Simulation summary

Compound & Symmetry & Theory & Formation energy per atom [eV atom⁻¹] & observed \\
\hline
GaPt3 & I4/mcm & r2SCAN meta-GGA & -0.48 & GaPt3 (Pm-3m): formation enthalpy = -165 kJ/mol (powder, direct synthesis calorimetry at 1373 K) \\
ordered GaP0.75As0.25 & P-4m2 & GGA-PBE & -0.39 & - \\
PtMg & Pm-3m & r2SCAN meta-GGA & -0.88 & PtMg (P213): formation enthalpy = -157 kJ/mol (at 298 K, by solution calorimetry) \\
CsCl-type AuHo & - & GGA-PBE & -0.88 & - \\
MgI2O6 & P3 & r²SCAN+rVV10 & -1.02 & - \\
Bi2SeS2 & R-3m & r²SCAN+D4 & -0.41 & - \\
Pd3Rb2S4 & Fmmm & r2SCAN meta-GGA & -0.86 & - \\
LiMgPdSn-type CoFeMnSi & - & r2SCAN meta-GGA & -0.31 & - \\
Pb3SrGeSe5 & Cm & r²SCAN+rVV10 & -0.88 & - \\
Ni2CaSi3 & I4/mmm & r2SCAN meta-GGA & -0.51 & - \\
monoclinic Ga2S3 & Cc & GGA-PBE & -0.67 & formation enthalpy = -516.3 kJ/mol (298 K) \\
Na3Sc(BO3)2 & Pnnm & r2SCAN meta-GGA & -2.66 & - \\
ThLi2TeO6 & P42/m & r2SCAN meta-GGA & -2.38 & - \\
Sr2GeO3Se & Cmc21 & r²SCAN+rVV10 & -2.37 & - \\
BiLiGeO4 & I-4 & r2SCAN meta-GGA & -1.69 & - \\
La2O2Te & I4/mmm & r²SCAN+rVV10 & -3.34 & - \\